First-principles data

Calculations on TiNiGe [P4/nmm] with PET-OMat-S (machine-learned potential) yield an elastic constant C44 of 65.14 GPa, a polycrystalline Poisson's ratio ν (Hill average) of 0.298, a longitudinal wave speed c_L in a polycrystal of 5.814 km/s, a speed of sound (shear waves, polycrystal) of 3.119 km/s and a Debye temperature derived from elastic moduli of 428.3 K.

Calculations on Pd6 Sr1 Ti1 [P4/mmm] with r2SCAN yield a Ti NQCC (absolute value) of 1.42 MHz and a highest pure quadrupole resonance frequency of titanium of 0.305 MHz.

Calculations on Al_Mg in B1 Co1 Mg1 O4 [Pnma] (in the growth that favours it most) with r²SCAN with HSE06 band edges yield a formation energy (charge +1, Fermi level at VBM) of -1.97 eV and a formation energy (charge 0, Fermi level at VBM) of 1.29 eV.

With r²SCAN+rVV10, we obtain for Mo5Al2C2N [R-3m] a N(E) within ~0.2 eV of E_F of 0.799 states/eV per atom.

With r²SCAN+rVV10, we obtain for Ge1 Se3 Tl2 [P-1] a mean net atomic charge of Tl from Bader analysis of 0.57 e, a mean net atomic charge of Ge from Bader analysis of 1.00 e and a mean net atomic charge of Se from Bader analysis of -0.72 e.

With r2SCAN, we obtain for C15 NpFe2 [Fd-3m] an interband imaginary permittivity ε″ at 3 eV of 20 and an interband imaginary permittivity ε″ at 5 eV of 9.0.

With r²SCAN+U, we obtain for Al2 Ba2 Co1 F14 Mn1 [C2/c] an electron effective mass m_n* (density of states) of 25 m_e, an effective density of states in the conduction band at 300 K of 3.2e+21 cm^-3, an E(next same-spin CB) − E(lowest CB) of 0.00 eV, an energy of the opposite-spin conduction band minimum above the CBM of 1.62 eV, a hole DOS mass m_dh of 17 m_e and a N_V (300 K) of 1.8e+21 cm^-3.

With HSE06, we obtain for Au2 Sb1 Zn1 [R3m] a N(E) within ~0.2 eV of E_F of 0.297 states/eV per atom and an average Fermi velocity of 10.52 10⁵ m/s.

With r2SCAN, we obtain for MgGaAlS4 [I-4] an elastic modulus c16 of -2.5 GPa.

Calculations on Br5 Cs2 Tl1 [Pnma] with r²SCAN+rVV10 yield an energy above the convex hull of 5 meV per atom, a crystal binding energy relative to isolated atoms of 2.80 eV per atom, a density of 4.83 g/cc and a formation enthalpy with spin-orbit coupling of -1.377 eV per atom.

Calculations on ordered Cd0.2Hg0.8Se [I-4m2] with r2SCAN yield a frequency of the lowest Γ-point optical mode (negative values denote imaginary frequencies) of 15.30 cm^-1.

Calculations on Ag1 Cl3 [R-3m] with HSE06 (remark: doubtful: two programs disagree under PBEsol) yield a frequency of the lowest Γ-point optical mode (negative values denote imaginary frequencies) of -132.9 cm^-1.

Calculations on Ir1 Ni2 Sn1 [P4/mmm] with r2SCAN yield a CIE L* of 82, a color coordinate a* of -1, a b* value of 2 and a chroma C* of 2.

With r²SCAN+rVV10, we obtain for amorphous Sb37Ge31Se32 (remark: a learned potential made the glass) a density of 5.35 g/cc.

With LDA, we obtain for Ga1 In3 S1 Se3 [Cm] (+0.5% uniaxial strain along [001]) an energy relative to the unstrained structure of 0.140 meV per atom and a uniaxial normal stress (compression negative) of 0.340 GPa.

Calculations on F2 I1 K1 O2 [Pca21] with r2SCAN yield a static ε_r of 6.2.

Calculations on the AlSb0.25P0.75–GaAs heterointerface, coherently strained to (001)-oriented GaAs with HSE06 + SOC yield a valence band offset E_v(first layer) − E_v(second layer) of -0.356 eV, a calculated band gap E_g of the first layer of 1.504 eV and a calculated band gap E_g of the second layer of 1.304 eV.

With rev-vdW-DF2, we obtain for 2H-WS2 [P63/mmc] a frequency of the lowest Γ-point optical mode (negative values denote imaginary frequencies) of 26.08 cm^-1, an average lattice thermal conductivity at 300 K of 118.1 W m⁻¹ K⁻¹, a phonon thermal conductivity perpendicular to the c-axis at 300 K of 175.7 W m⁻¹ K⁻¹ and a c-axis phonon thermal conductivity κ_ph at T = 300 K of 3.017 W m⁻¹ K⁻¹. Experimentally, it has a thermal conductivity of 53 W/(m K) (bilayer), a thermal conductivity of 124 W/(m K) (in the basal plane, 295 K) and a thermal conductivity of 2.9 W/(m K) (along c, 295 K, frequency-domain thermoreflectance).

Calculations on RbNiThS3 [Cmcm] with r²SCAN+rVV10 yield a CBM effective mass of 9.40 m_e.

With r²SCAN with HSE06 band edges, we obtain for the largely disordered AgAl/a-Al2O3 interface, interfacial oxygen 7 nm⁻² (remark: a learned potential made the glass; doubtful) a Schottky barrier to the valence band of 4.396 eV.

Calculations on NbZn2 Laves phase with r2SCAN yield a 4d orbital population per Nb atom (occupied states) of 4.8, a mean energy of the filled niobium 4d states measured from the Fermi level of -1.39 eV, a 3d orbital population per Zn atom (occupied states) of 9.9 and a mean energy of the filled zinc 3d states measured from the Fermi level of -7.32 eV.

With r²SCAN+rVV10, we obtain for Cs2 I7 Rb1 Sn2 [I4/mmm] a 5p orbital population per Sn atom (occupied states) of 1.8, a 5p orbital population per I atom (occupied states) of 5.4 and a barycentre of the filled part of the I 5p band referenced to the valence band edge E_v of -2.73 eV.

With r²SCAN + SOC, we obtain for C13H18BF4NO2 [P21] a valence-band spin splitting of 0.00 meV and a conduction band spin-splitting energy of 0.00 meV.

Calculations on Ba1 C2 N4 Zn1 [Pbca] with r2SCAN yield a conduction-band Fröhlich electron–phonon coupling constant of 3.35, a conduction-band polaron binding energy of 148 meV, a polaron effective mass m*_p (electron) of 2.1 m_e and a ⟨ħω_LO⟩ of 42 meV.